Calculated properties

Within r²SCAN+SOC, holes in hexagonal KNbS2 (space group P63/mmc) (remark: The undoped crystal's own electrons and holes change the coefficient by 10 μV/K or more up to 10¹⁸ per cm³ at 900 K, and the second set's often at heavier doping and lower temperature too. Those values hang on the gap, and on giving electrons and holes the same relaxation time. r2SCAN usually makes a gap too narrow. HSE06 gives these bands a gap of 1.29 eV) is found to have a highest power factor normalised by the relaxation time at 900 K of 33 ×10¹⁰ W/(m K² s).
Within r²SCAN+rVV10, GeNbTe6 (space group C2/m) is found to have a maximum ρλ over the transport axes of 122 ×10⁻¹⁶ Ω m².
monoclinic YCuTe2 (space group P2/m) was studied in AMSET without the carriers' screening of phonons (r²SCAN's bands fitted to HSE06's, with spin-orbit coupling), where its relative contribution of polar optical phonons to electron scattering in the pure crystal at 600 K equals 98 %, its n-type power factor anisotropy at 600 K (AMSET, best-axis peak over worst-axis value at the same doping) equals 6.9, its maximum n-type power factor along the best axis at 600 K (AMSET) equals 11.9 μW/(cm K²), its AMSET n-type conductivity at 600 K for n = 10¹⁹ cm⁻³ equals 62 S/cm and its electron mobility at n = 10¹⁹ cm⁻³ and 600 K (AMSET) equals 39 cm2/V·s.
Within r²SCAN+rVV10, hexagonal tungsten(IV) sulfide (space group P-6m2) is found to have a conduction-band density-of-states effective mass of 1.9 m₀, a conduction-band effective DOS at 300 K of 6.8e+19 per cm³, a ΔE to next CB of 0.21 eV, an effective mass of a hole (m*_h) of 0.79 m₀, a m*_DOS,h of 0.75 m₀ and an effective valence band density of states (300 K) of 1.6e+19 per cm³. In the lab, WS2 (single layer, P63/mmc) shows a hole mass of 0.4 m_e (monolayer, film, 110 K, ARPES).
Within MACE-MPA-0 (machine-learned potential), orthorhombic Cs2PdTe2 (space group Immm) (remark: without LO-TO splitting) is found to have a top zone-centre optical mode of 180 1/cm.
Within HSE06+SOC, rhombohedral elemental bismuth (space group R-3m) is found to have an intrinsic thermopower at 300 K of -76 μV K⁻¹, an intrinsic thermopower at 600 K of -48 μV K⁻¹ and an intrinsic thermopower at 900 K of -24 μV K⁻¹.
Within DFT-r2SCAN, orthorhombic NiIn10S10 (space group Pbam) is found to have a centre of gravity of the occupied S 3p states with respect to the top of the valence band of -2.58 eV.
A neutral native Mn interstitial (Mn_i) in triclinic MnI4 (space group P-1) (30 atoms per supercell) was studied in SOGGA11, where its net spin magnetisation per cell equals 25 μ_B and its maximum local spin moment equals 4.062 μ_B.
Within r²SCAN+rVV10, Fr2BrCl7 (space group I4/mmm) is found to have a Cl–Cl nearest-neighbor distance of 2.29 Å, a shortest Br–Cl distance of 2.40 Å and a shortest Fr–Cl distance of 3.86 Å.
K3HgNi2F9 (space group P-3m1) was studied in r²SCAN+U, where its energy above the convex hull equals 24 meV per atom, its volumetric mass density equals 4.61 g/cc and its formation energy with SOC equals -2.485 eV per atom.
Within DFT-r2SCAN, orthorhombic YAgS2 (space group P212121) is found to have a wavenumber of the lowest-lying optical phonon at the Brillouin zone centre (negative if imaginary) of 28.25 1/cm.
Within DFT-r2SCAN, FeAuNi (space group I4mm) is found to have an elastic modulus C12 of 138.0 GPa, an elastic modulus C13 of 156.3 GPa, an elastic modulus C33 of 195.5 GPa, an elastic modulus C44 of 77.32 GPa, a maximum local spin moment of 3.133 μ_B and a Poisson's ratio (Voigt–Reuss–Hill average) of 0.374.
orthorhombic La3PtGa3 (space group Imm2) was studied in DFT-r2SCAN, where its La-5d N(E_F) per eV per La atom equals 1.12, its La-4f N(E_F) per eV per La atom equals 0.11, its Pt-5d N(E_F) per eV per Pt atom equals 0.39, its Ga-4s N(E_F) per eV per Ga atom equals 0.025 and its Ga-4p N(E_F) per eV per Ga atom equals 0.71.
monoclinic MnAlO(PO4) (space group P21/c) was studied in r²SCAN+U shifted to the HSE06 gap, where its index of refraction at 589 nm along a principal axis tilted 24° from a equals 1.59, its n_b(589 nm) equals 1.60 and its n at 589 nm along the indicatrix axis 31° from the crystallographic c axis equals 1.61.
Within DFT-r2SCAN, rhombohedral Ca2InN (space group R-3m) is found to have a Ca-3d N(E_F) per eV per Ca atom of 0.11, an In-5s N(E_F) per eV per In atom of 0.064, an In-5p N(E_F) per eV per In atom of 0.69 and a N-2p N(E_F) per eV per N atom of 0.076.
rhombohedral Mn3CrS6(0001) surface (space group R-3) (terminated by 3 S over Mn and, on the other side, terminated by Cr over 3 S) was studied in DFT-r2SCAN, where its mean surface energy γ equals 0.65 J m-2 and its isotropic part of the mean tensile surface stress equals 0.4 N/m.
Within DFT-r2SCAN, rhombohedral La6PtO12 (space group R-3) is found to have a compression modulus of 125 GPa.
Within DFT-r2SCAN, tetragonal CuMgO2 (space group I41/amd) is found to have a bulk/shear modulus ratio of 1.67, a longitudinal sound velocity of 7.26 km s⁻¹, a S-wave velocity V_S of 4.19 km s⁻¹, a Debye-averaged speed of sound of 4.65 km s⁻¹, a Debye temp. of 653 K and a minimum phonon thermal conductivity of 1.9 W/mK.
Within DFT-r2SCAN, FeRh2Pt (space group I-4m2) is found to have an atomic volume of 14 Å³ per atom.
rhombohedral CoGa4(10-11) surface (space group R-3m) (without spin polarization) was studied in DFT-r2SCAN, where its WF equals 4.4 eV.
monoclinic C4H12F6N2Si (space group C2/c) was studied in r²SCAN+rVV10, where its mean Bader effective charge Q_B of N equals -1.11 e, its mean Bader effective charge Q_B of H equals 0.24 e, its mean Bader effective charge Q_B of Si equals 3.41 e, its mean Bader effective charge Q_B of C equals 0.29 e and its mean Bader effective charge Q_B of F equals -0.87 e.
W6B4C (space group Pbam) was studied in DFT-r2SCAN, where its CIE L* equals 82, its colour parameter a* equals 0.00, its CIELAB yellow-blue coordinate b* equals 3 and its C* equals 3.
Holes in tetragonal Pt5TlAs (space group P4/mmm) was studied in HSE06+SOC, where its highest power factor normalised by the relaxation time at 300 K equals 0.19 ×10¹⁰ W/(m K² s), its highest power factor normalised by the relaxation time at 600 K equals 0.60 ×10¹⁰ W/(m K² s) and its highest power factor normalised by the relaxation time at 900 K equals 0.85 ×10¹⁰ W/(m K² s).
Within r²SCAN with HSE06 band edges, the InGaAs2(110)/Ti5Si3 interface (remark: this method failed a lab check: a barrier's change between two contacts on one III–V crystal; this method failed a lab check: a barrier's change between two nitrides or other such compounds on Si or Ge) is found to have a Schottky barrier to the conduction band of -0.375 eV and a Schottky barrier to the valence band of 0.894 eV.